DFT results

When CoNi₃Cu (R3m, rhombohedral) is calculated with r²SCAN, the ΔE_hull is 32 meV per atom, the cohesive energy Ec is 4.49 eV atom⁻¹, the DOS at EF is 0.89 per eV per atom, the Sommerfeld constant without mass enhancement is 10.50 mJ/(mol K²) and the density is 9.28 g/cc.
We ran r²SCAN on Sr₆Pd₂O (P2₁/c, monoclinic) and found that its ΔE_hull is 57 meV per atom, its cohesive energy Ec is 3.34 eV atom⁻¹, its DOS at EF is 0.32 per eV per atom, its Sommerfeld constant without mass enhancement is 6.84 mJ/(mol K²) and its density is 4.34 g/cc.
We ran r2SCAN+rVV10 on Fr2YbInI6 (Fm-3m) and found that its ΔE_hull is 26 meV per atom, its DOS at EF is 0.68 per eV per atom, its Sommerfeld constant without mass enhancement is 16.0 mJ/(mol K²), its density is 5.36 g/cc and its ΔEf with SOC is -1.380 eV atom⁻¹.
When Mg4Al3 (phase not stated) is measured, the density is 2.15 g/cm³. We ran r²SCAN on Mg₄Al₃ (C2/m, monoclinic) and found that its ΔE_hull is 49 meV per atom, its cohesive energy Ec is 2.49 eV atom⁻¹, its DOS at EF is 0.39 per eV per atom, its Sommerfeld constant without mass enhancement is 6.37 mJ/(mol K²) and its density is 2.17 g/cc.
We ran r²SCAN on Sr₂Ga₃Si (Fmmm, orthorhombic) and found that its ΔE_hull is 0.0 meV per atom, its cohesive energy Ec is 3.40 eV atom⁻¹, its DOS at EF is 0.24 per eV per atom, its Sommerfeld constant without mass enhancement is 3.36 mJ/(mol K²) and its density is 4.61 g/cc.
In the lab, Li2O (Fm-3m) shows a heat capacity of 13 cal/(mol K) (298 K). We ran r²SCAN on Li2O (Pnma) and found that its Cv(50 K) is 2.4 J/(mol K), its Cv(100 K) is 13.5 J/(mol K), its Cv(200 K) is 38.1 J/(mol K), its Cv(298 K) is 52.8 J/(mol K), its Cv(600 K) is 68.1 J/(mol K) and its Cv(1000 K) is 72.3 J/(mol K).
We ran PBEsol+DMFT on BaCaRu₃O₁₀ (Cm, monoclinic) and found that its γel is 59.20 mJ/(mol K²).
We ran r2SCAN, harmonic, at constant volume on Ca₂(CO₃)F₂ (Pbcn, orthorhombic) and found that its harmonic heat capacity CV at 298 K (r2SCAN) is 144.8 J/(mol K).
We ran PBEsol+DMFT at 600 K with a fixed double counting on V₈Co (R3̄, rhombohedral) (double counting: fixed, bands: pbesol, kelvin: 600) and found that its magnetic-ion share of the DMFT DOS at the gap edge where that share is smaller (0 if gapless or if a wide band sets the gap) is 0.00 % and its electronic heat capacity coefficient by DMFT is 30.78 mJ/(mol K²).
When NbIr2Te6 (C2/m) is calculated with r2SCAN+rVV10, the ΔE_hull is 88 meV per atom, the cohesive energy Ec is 4.45 eV atom⁻¹, the DOS at EF is 0.46 per eV per atom, the Sommerfeld constant without mass enhancement is 9.81 mJ/(mol K²), the density is 9.05 g/cc and the ΔEf with SOC is -0.326 eV atom⁻¹.
We ran r2SCAN, harmonic, at constant volume on CsMg4B3N6 (P-1) (element: Cs) and found that its harmonic heat capacity CV at 298 K (r2SCAN) is 234 J/(mol K).
When Ti₆RhAs₂ (P6̄2m, hexagonal) is calculated with r²SCAN, the ΔE_hull is 62 meV per atom, the cohesive energy Ec is 5.15 eV atom⁻¹, the DOS at EF is 0.78 per eV per atom, the Sommerfeld constant without mass enhancement is 16.47 mJ/(mol K²) and the density is 6.21 g/cc.
When ScZn₃ (P6₃/mmc, hexagonal) is calculated with r2SCAN+rVV10, harmonic, at constant volume, the harmonic heat capacity CV at 298 K (r2SCAN) is 94.8 J/(mol K).
We ran r²SCAN on Tb₂CuGe₆ (Amm2, orthorhombic) and found that its ΔE_hull is 56 meV per atom, its DOS at EF is 0.21 per eV per atom, its Sommerfeld constant without mass enhancement is 4.41 mJ/(mol K²) and its density is 7.76 g/cc.
We ran r²SCAN on NiAg₃Au₁₂ (P4/mmm, tetragonal) and found that its ΔE_hull is 29 meV per atom, its cohesive energy Ec is 3.41 eV atom⁻¹, its DOS at EF is 0.32 per eV per atom, its Sommerfeld constant without mass enhancement is 12.0 mJ/(mol K²), its density is 16.73 g/cc and its ΔEf with SOC is -0.020 eV atom⁻¹.
When Li2IrSi3 (P63/mmc) is measured, the electron–phonon coupling constant is 0.52 (polycrystal, by McMillan's formula, McMillan formula from Tc = 3.7 K and calorimetric Debye temperature). When Li2IrSi3 (phase not stated) is measured, the superconducting temperature is 3.8 K. When Li2IrSi3 (trigonal, P31c) is measured, the Sommerfeld coefficient is 5.298 mJ/(mol K²) (specific heat). We ran Eliashberg theory (on r2SCAN's linear response, with PBEsol's spin-orbit correction) on Li₂IrSi₃ (P6₃/mmc, hexagonal) and found that its linear specific heat coefficient γel (r2SCAN, incl. any SOC correction) is 5.54 mJ/(mol K²), its r2SCAN superconducting critical temperature from the anisotropic Eliashberg equations with any spin–orbit coupling (SOC) correction applied is 2.6 K, its λ is 0.53, its superconducting Tc within the isotropic approximation to Eliashberg theory is 2.4 K, its superconducting gap variation across the Fermi surface (r2SCAN, SOC-corrected where applicable) is 44 % and its intrinsic London penetration depth from r²SCAN, with any correction for spin-orbit coupling is 61 nm.
We ran r2SCAN, harmonic on Ba2ZnWO6 (Fm-3m) and found that its band-edge frequency ratio f_upper/f_lower of the first phononic bandgap calculated with r2SCAN (1 if no gap exists) is 1.03, its zero-point energy (ZPE) calculated with r2SCAN is 55.6 meV per atom and its r²SCAN-calculated S_vib at 298 K is 243 J/(mol K).
When WRh2Zn (P4/mmm) is calculated with r2SCAN, harmonic, the band-edge frequency ratio f_upper/f_lower of the first phononic bandgap calculated with r2SCAN (1 if no gap exists) is 1, the zero-point energy (ZPE) calculated with r2SCAN is 31.1 meV per atom and the r²SCAN-calculated S_vib at 298 K is 129.6 J/(mol K).
When ZrMnGeC (P6̄m2, hexagonal) is calculated with PBEsol+DMFT, the γel is 24.668 mJ/(mol K²).
We ran r²SCAN on NbNi9Sn2 (P4/mmm) and found that its ΔE_hull is 1 meV per atom, its cohesive energy Ec is 4.75 eV atom⁻¹, its DOS at EF is 0.35 per eV per atom, its Sommerfeld constant without mass enhancement is 9.7 mJ/(mol K²), its density is 9.60 g/cc and its ΔEf with SOC is -0.184 eV atom⁻¹.
When Ti₂V₃N₅ (P6̄m2, hexagonal) is calculated with PBEsol+DMFT, the γel is 16.72 mJ/(mol K²).
When 6R-TaSe₂ is calculated with r2SCAN+rVV10, the Cv(50 K) is 22.2 J/(mol K), the Cv(100 K) is 48.6 J/(mol K) and the Cv(200 K) is 66.3 J/(mol K).
When V₅Al (Cmmm, orthorhombic) is calculated with PBEsol+DMFT, the γel is 19.686 mJ/(mol K²).
When HoNiSn (Pnma) is calculated with r²SCAN (remark: 4f levels left out), the ΔE_hull is 0.0 meV per atom, the DOS at EF is 0.52 per eV per atom, the Sommerfeld constant without mass enhancement is 3.69 mJ/(mol K²), the density is 9.54 g/cc and the ΔEf with SOC is -0.712 eV atom⁻¹.
When non-crystalline 37.9Ta₂O₅-26.2BaO-20.7GeO₂-15.2SiO₂ (mol%) is calculated with r2SCAN+rVV10 (remark: a learned potential made the glass), the phonon entropy Sph (T = 300 K) is 2.55 k_B per atom and the vibrational zero-point energy is 72.8 meV per atom.
When full-Heusler Sr₂AuBi is calculated with r2SCAN+rVV10, the Cv(50 K) is 67.6 J/(mol K), the Cv(100 K) is 89.2 J/(mol K), the Cv(200 K) is 96.8 J/(mol K), the Cv(298 K) is 98.4 J/(mol K), the Cv(600 K) is 99.6 J/(mol K) and the Cv(1000 K) is 99.6 J/(mol K).
When Co3PtN (Pm-3m) (+2% biaxial strain in the (001) plane, other dimensions held) is calculated with PBEsol+DMFT, the γel is 99.10 mJ/(mol K²).
When InSb (F-43m) is measured, the standard entropy is 86.2 J/(mol K) (298.15 K). When InSb is calculated with r2SCAN+rVV10, the vibrational entropy at 50 K is 17.2 J/(mol K), the vibrational entropy at 100 K is 38.6 J/(mol K), the vibrational entropy at 200 K is 68.4 J/(mol K), the vibrational entropy at 298 K is 87.4 J/(mol K), the vibrational entropy at 600 K is 121.6 J/(mol K) and the vibrational entropy at 1000 K is 147.0 J/(mol K).
In experiments on unstrained Nb3Si (A15, Pm-3n), the Sommerfeld coefficient is 24 mJ/(mol K²). We ran PBEsol+DMFT on Cr3Si-type Nb₃Si (uniaxially strained by +0.8% along [001]) and found that its γel is 13.732 mJ/(mol K²).
When perovskite YRuO₃ (+2.4% isotropic strain within the (010) plane) is calculated with PBEsol+DMFT, the γel is 50.35 mJ/(mol K²).
We ran r²SCAN on Cu₁₀Sn₃ in which bismuth replaces 1 of 6 tin atoms and found that its relative formation volume ΔVf/V_elements is -9.01 %, its heat of formation (ΔH_form) is 0.0461 eV/atom and its energy above the convex hull of competing phases is 0.066 eV/atom.
When Sr₂Pt₄SnBi₃ (P4̄m2, tetragonal) is calculated with r2SCAN+rVV10, the ΔE_hull is 66 meV per atom, the cohesive energy Ec is 4.59 eV atom⁻¹, the DOS at EF is 0.55 per eV per atom, the Sommerfeld constant without mass enhancement is 13.0 mJ/(mol K²), the density is 11.44 g/cc and the ΔEf with SOC is -0.558 eV atom⁻¹.